Calculated properties

Q: What does r2SCAN+D3 give for caustic soda (NaOH) [R3m]?
A: The ΔH_f is -1.44 eV atom⁻¹.
In the lab, NaOH (Cmcm) shows a formation enthalpy of -425.61 kJ/mol (298.15 K).

Q: What does r²SCAN give for SbO2(OH) [Fdd2]?
A: The ΔH_f is -1.28 eV atom⁻¹.

Task: estimate the GGA-PBE result for Er3Cu4Si4 [Immm].
Answer: ΔH_f -0.64 eV atom⁻¹

Q: What does SevenNet-l3i5 (machine-learned potential) give for Ru5Ir [R32]?
A: The ΔH_f is -0.03 eV atom⁻¹.

Task: estimate the LDA result for CsCd2 [Pmmn].
Answer: ΔH_f -0.05 eV atom⁻¹

Q: What does r2SCAN+rVV10 give for Mg3SbN [P63/mmc]?
A: The ΔH_f is -0.62 eV atom⁻¹.

Q: What does GGA-PBE give for Rh2Pd3In6 [P4/mmm]?
A: The ΔH_f is -0.41 eV atom⁻¹.

Q: What does r2SCAN+rVV10 give for tripotassium arsenide (K3As) [P63/mmc]?
A: The ΔH_f is -0.47 eV atom⁻¹.
Measurements on K3As (P63/mmc) find a formation enthalpy of -190 kJ/mol (298 K, thermochemical tables).

Q: What does r2SCAN+rVV10 give for K2HgSn [Cmcm]?
A: The ΔH_f is -0.32 eV atom⁻¹.

Task: estimate the r2SCAN+rVV10 result for Sr4BiBr5 [Immm].
Answer: ΔH_f -2.07 eV atom⁻¹

Q: What does optB86b-vdW give for InC2N3 [Pm]?
A: The ΔH_f is 0.29 eV atom⁻¹.

Task: estimate the r²SCAN result for NaPtB [P213].
Answer: ΔH_f -0.24 eV atom⁻¹

Q: What does r²SCAN give for LaV2Si2C [P4/mmm]?
A: The ΔH_f is -0.67 eV atom⁻¹.

Q: What does r²SCAN give for Sc2Sn7 [Immm]?
A: The ΔH_f is -0.27 eV atom⁻¹.

Q: What does r²SCAN give for Tb2Ni2Cd [P4/mbm]?
A: The ΔH_f is -0.42 eV atom⁻¹.

Task: estimate the r2SCAN+rVV10 result for BeGeF4 [P-1].
Answer: ΔH_f -2.83 eV atom⁻¹